* Sc4Ru2PdCu (R-3m, No. 166): DFT (r2SCAN) imaginary dielectric function ε_2 (interband only) at 3 eV 11, imaginary dielectric function ε_2 (interband only) at 5 eV 10
* CsLuZnS3 (Cmcm, No. 63): r2SCAN+rVV10 calculated band gap E_g 3.02 eV
* PtSeTe/PtSSe van der Waals heterostructure: r2SCAN+rVV10 interlayer binding energy per unit area 14.89 meV/Å^2, interlayer distance 3.629 Å, interfacial dipole -0.138 eV
* lead(II) oxide (Pnma, No. 62), electron carriers: r2SCAN with spin–orbit coupling thermoelectric power (TEP) at 300 K with doping of 1e+18 per cubic centimetre -443 μV/K, thermoelectric power (TEP) at 300 K with doping of 1e+19 per cubic centimetre -254 μV/K, thermoelectric power (TEP) at 300 K with doping of 1e+20 per cubic centimetre -108 μV/K, thermoelectric power (TEP) at 300 K with doping of 1e+21 per cubic centimetre -27 μV/K
* Zr4PtCu (P4/mmm, No. 123): DFT (r2SCAN) electric field gradient V_zz at Cu -4.30 ×10²¹ V/m², Cu-site field-gradient asymmetry parameter 0.00, modulus of the copper nuclear quadrupole coupling e²Qq/h 22.9 MHz, highest-frequency Cu NQR line 11.4 MHz
* bytízite (Cu3SbSe3): DFT (r2SCAN) ΔE_hull 31 meV per atom, cohesive energy 3.30 eV per atom, density 6.28 g/cm^3, formation enthalpy with spin-orbit coupling -0.177 eV per atom [expt.: formation enthalpy -164 kJ/mol, or -0.2428 eV/atom (powder, 298 K, EMF)]
* BaPdSn2 (Cmcm): DFT-PBEsol volume 27.1 Å³ per atom
* Bi2O2(SO3) (P1): DFT (r2SCAN) energy of the nonpolar reference structure relative to the polar phase 463 meV per atom